DFT results

With r²SCAN+rVV10, we obtain for LaAs (Pm-3m, No. 221) an E above hull of 382 meV/atom, a cohesive energy per atom of 5.10 eV atom⁻¹, a N(EF) of 0.26 per eV per atom, a Sommerfeld parameter γ from the bare DOS at EF of 1.24 mJ/(mol K²) and a D_calc of 6.87 g cm⁻³. When LaAs (Fm-3m) is measured, the cohesive energy is 1039 kJ/mol (heats of formation).
With r²SCAN, we obtain for Sr3Ir4Sn4 (I-43m, No. 217) an E above hull of 0.0 meV/atom, a cohesive energy per atom of 4.85 eV atom⁻¹, a N(EF) of 0.69 per eV per atom, a Sommerfeld parameter γ from the bare DOS at EF of 17.8 mJ/(mol K²), a D_calc of 9.37 g cm⁻³ and an energy of formation including the spin-orbit interaction of -0.571 eV atom⁻¹.
Calculations on Ag7Ga2Al2 (Imm2, No. 44) with r²SCAN yield an E above hull of 57 meV/atom, a cohesive energy per atom of 2.99 eV atom⁻¹, a N(EF) of 0.25 per eV per atom, a Sommerfeld parameter γ from the bare DOS at EF of 6.5 mJ/(mol K²) and a D_calc of 8.41 g cm⁻³.
With r²SCAN, we obtain for HfAgAu (I4mm, No. 107) an E above hull of 75 meV/atom, a cohesive energy per atom of 4.53 eV atom⁻¹, a N(EF) of 0.29 per eV per atom, a Sommerfeld parameter γ from the bare DOS at EF of 2.04 mJ/(mol K²), a D_calc of 14.58 g cm⁻³ and an energy of formation including the spin-orbit interaction of -0.334 eV atom⁻¹.
With r²SCAN, we obtain for NiPdAl2 (P4/mmm, No. 123) an E above hull of 63 meV/atom, a cohesive energy per atom of 4.72 eV atom⁻¹, a N(EF) of 0.35 per eV per atom, a Sommerfeld parameter γ from the bare DOS at EF of 3.32 mJ/(mol K²) and a D_calc of 6.96 g cm⁻³.
With r²SCAN, we obtain for Cu2SnS3 (Imm2, No. 44) an E above hull of 19 meV/atom, a cohesive energy per atom of 3.74 eV atom⁻¹, a N(EF) of 0.014 per eV per atom, a Sommerfeld parameter γ from the bare DOS at EF of 0.18 mJ/(mol K²), a D_calc of 4.74 g cm⁻³ and an energy of formation including the spin-orbit interaction of -0.419 eV atom⁻¹. In the lab, Cu2SnS3 (Cc) shows a formation enthalpy of -264 kJ/mol, or -0.456 eV per atom (from its formation enthalpy from sulphides). In the lab, Cu2SnS3 (cubic, F-43m) shows a density of 4.69 g/cm³ (X-ray density).
With r²SCAN, we obtain for Pd4As (P-421c, No. 114) an E above hull of 11 meV/atom, a cohesive energy per atom of 4.15 eV atom⁻¹, a N(EF) of 0.51 per eV per atom, a Sommerfeld parameter γ from the bare DOS at EF of 6.00 mJ/(mol K²) and a D_calc of 10.74 g cm⁻³.
Calculations on Cu2AgAu2 (P4/mbm, No. 127) with r²SCAN yield an E above hull of 59 meV/atom, a cohesive energy per atom of 3.50 eV atom⁻¹, a N(EF) of 0.30 per eV per atom, a Sommerfeld parameter γ from the bare DOS at EF of 3.50 mJ/(mol K²), a D_calc of 13.42 g cm⁻³ and an energy of formation including the spin-orbit interaction of -0.008 eV atom⁻¹.